Computed values

| Formula | Space group | Case | Method | Result | expt. |
|---|---|---|---|---|---|
| Co2Ge3Te3 | R-3 | - | r2SCAN+rVV10 | energy of formation -0.15 eV per atom | - |
| CuNa2P | Cmcm | - | r2SCAN | hole mass in the heaviest direction 1.49 mₑ; holes' distance to the next band at their edge 0.28 eV; complexity factor of the holes 1.3 | - |
| zircon-type LuVO4 | I41/amd | - | PET-OMAD-S (machine-learned potential) | bulk modulus 111 GPa | bulk modulus 147 GPa (powder, high-pressure X-ray diffraction in methanol-ethanol) |
| ScCsO2 | P6_3/mmc | - | HSE06 | net moment 0.00 μB per atom | - |
| Fe4CdO7 | C2/c | - | PBE+U | largest spin moment on one atom 4.200 μB | - |
| NaKSe | F-43m | - | SCAN | lowest optical phonon at the zone centre (negative if imaginary) 125.2 cm⁻¹ | - |
| CsAsF6 (cesium hexafluoroarsenate) | R-3 | - | PBEsol | static permittivity 5.1 | - |
| FeMnNa2P2 | P-4m2 | - | r2SCAN | density 3.41 g/cm³; cohesive energy 3.36 eV/atom | - |
| AlSrSi | P-6m2 | - | r2SCAN+rVV10 | volume 24.7 Å³ per atom | - |
| CaGaF5 | C2/c | temperature: 300 | Boltzmann equation in r2SCAN | mean lattice thermal conductivity in r2SCAN at 300 K 2.71 W/(m K) | - |
| NbO4Cl | Pnc2 | - | r2SCAN+rVV10 | energy of formation -1.53 eV per atom | - |
| 2H-tungsten sulfoselenide | - | - | r2SCAN+D4 | exfoliation energy 21.8 meV/Å² | - |